Simulation summary

monoclinic Ba3Sc2ZrSO8 in No. 12; PBEsol; ΔHf -2.9 eV/atom
trigonal SnZrSSe3 in No. 156; rVV10; ΔHf -0.9 eV/atom
tetragonal potassium ferrite in No. 122; HSE06; ΔHf -1.8 eV/atom [experimental value: KFeO2 (Pbca): formation enthalpy -691 kJ/mol (298 K, thermochemical tables)]
tetragonal MoNbCu3Al3 in No. 99; HSE06; ΔHf 0.0 eV/atom